Computed values

Calculations on potassium cerium magnesium sulfide (K3Ce3MgS8) (space group R-3m, #166) with r2SCAN+rVV10 yield a S 3p-band center vs. E_F (occupied states) of -2.34 eV. Calculations on intermetallic V6RuPd (space group Pm-3, #200) with r2SCAN yield an E_f of -0.2 eV/atom. Calculations on Ni5Cr(PO4)6 (space group R3) with r2SCAN+U yield a bulk modulus divided by modulus of rigidity of 2.17, a speed of sound (longitudinal) of 7.01 km/s, a shear wave velocity of 3.74 km/s, an average speed of sound of 4.18 km/s, a Debye temperature (Θ_D) of 549 K and a glass limit of κ_lat of 1.6 W m-1 K-1. With r2SCAN, we obtain for intermetallic Ni6CuAl5 (space group Immm, #71) a density of electronic states at ε_F of 0.47 per eV per atom. Calculations on KSmHP3O10 (space group P-1, #2) (at 600 K) with r2SCAN yield a cutoff frequency for 50% of the phonon heat transport of 41 cm⁻¹ and a cutoff frequency for 90% of the phonon heat transport of 345 cm⁻¹. Calculations on lithium actinium ruthenium oxide (LiAc2RuO6) (space group P21/c, #14) with r2SCAN yield an average Bader volume of Li of 2.8 Å3, an average Bader volume of Ac of 20.1 Å3, an average Bader volume of Ru of 9.3 Å3 and an average Bader volume of O of 12.3 Å3. Calculations on intermetallic Ca3MgPd8 (space group R3m, #160) with r2SCAN yield an E_f of -0.6 eV/atom. With r2SCAN, from the Fermi surface, we obtain for intermetallic YCu2Al3 (space group P6/mmm, #191) a mean plasma frequency of 4.61 eV. Calculations on AgCuSb (space group F-43m) with PBEsol yield a wavenumber of the lowest-lying optical phonon at the Brillouin zone centre (negative if imaginary) of 87.05 cm⁻¹. With LDA, we obtain for Al3B2Sb5 (space group Imm2, #44) (remark: doubtful: it includes the strain energy of another functional's geometry) an E_f of 0.2 eV/atom. As measured, MnPt3 (Pm-3m) has a volume of 14.83 Å³/atom (diffraction). Calculations on intermetallic MnPt3 (space group P63/mmc, #194) with OFR2 yield an average volume per atom of 15 Å³/atom. Calculations on calcium scandium oxide (Ca3Sc4O8) (space group R-3m, #166) with r2SCAN yield a mean absorption cross section per unit volume of a small sphere in water at wavelengths from 700 to 1350 nm of 45.3 μm² per μm³ and a mean absorption cross section per unit volume of a small sphere in water at wavelengths from 400 to 700 nm of 7.4 μm² per μm³. Calculations on Al2GeO5 (space group Cmcm, #63) with rigid-ion Morse (force field) (remark: doubtful: it relaxed to a cell whose proportions differ from the given one's by over 8%) yield a VRH shear modulus G of 95.62 GPa, an E_Hill of 248.7 GPa, a polycrystalline Poisson's ratio ν (Hill average) of 0.300, a longitudinal sound speed in the polycrystalline material of 8.741 km/s, a transverse sound velocity v_t of the polycrystalline aggregate of 4.671 km/s and a Debye temperature (elastic) of 726.2 K. Calculations on Tl3ReClF6 (space group P4/mbm, #127) with HSE06 yield a calculated bandgap energy of 3.5 eV. With r2SCAN, we obtain for lanthanum iridium palladium germanide (La2Ir3PdGe4) (space group P-4m2, #115) a real relative permittivity (n² − k²) at 633 nm of -2.8 and an imaginary relative permittivity (2nk) at 633 nm of 12. With r2SCAN+rVV10, we obtain for strontium yttrium silver selenide (SrYAgSe3) (space group Cmcm, #63) a DOS effective mass m_d* of the conduction band of 0.81 mₑ, an electron effective density of states (Nc) at 300 K of 1.8e+19 per cm³, an energy separation between the two lowest conduction bands of 0.17 eV, a hole effective mass of 0.81 mₑ, a valence-band density-of-states effective mass of 1.1 mₑ and an effective density of states in the valence band at 300 K of 3e+19 per cm³. Calculations on barium strontium beryllium arsenide (BaSr2Be6As6) (space group P-31m, #162) with r2SCAN yield an average volume per atom of 20 Å³/atom. With r2SCAN, we obtain for cerium yttrium phosphide (CeYP2) (space group R-3m, #166) a Ce-5d N(E_F) per eV per Ce atom of 0.14, a Ce-4f N(E_F) per eV per Ce atom of 2.74, an Y-4d N(E_F) per eV per Y atom of 0.13 and a P-3p N(E_F) per eV per P atom of 0.034. Calculations on intermetallic SrYPd4 (space group F-43m, #216) with r2SCAN yield an E_f of -0.7 eV/atom. Calculations on Na2Pd(SeO4)2 (space group P-1, #2) with r2SCAN yield an elastic stiffness C24 of 0.6 GPa, an elastic stiffness C25 of 2.8 GPa, an elastic stiffness C26 of -5.7 GPa, an elastic stiffness C34 of 4.8 GPa, an elastic stiffness C35 of 5.1 GPa and an elastic stiffness C36 of 0.2 GPa. Calculations on a native oxygen interstitial in silver permanganate (space group P21/c, #14) with r2SCAN with HSE06 band edges yield a ZPL energy for electron capture by the +1 charge state of 0.83 eV, a reorganisation energy λ for electron capture by a centre of charge +1 of 0.12 eV, a vertical emission energy for radiative electron capture by the +1 state of 0.71 eV and a luminescence band width at 300 K for capture of an electron by the defect with charge +1 of 0.18 eV. With r2SCAN, we obtain for Cu2SiTe2Se (space group Cmc21, #36) an electron effective mass along [001] of 0.42 mₑ, an effective mass of electrons along the crystallographic b axis of 0.55 mₑ and an electron m* (∥ a) of 0.57 mₑ. With PBEsol, we obtain for intermetallic Ba2Ag3Ga (space group Pmm2, #25) an average volume per atom of 28 Å³/atom. With r2SCAN, we obtain for thorium tantalum vanadium nitride (Th2TaVN6) (space group P21/c, #14) an average volume per atom of 12 Å³/atom.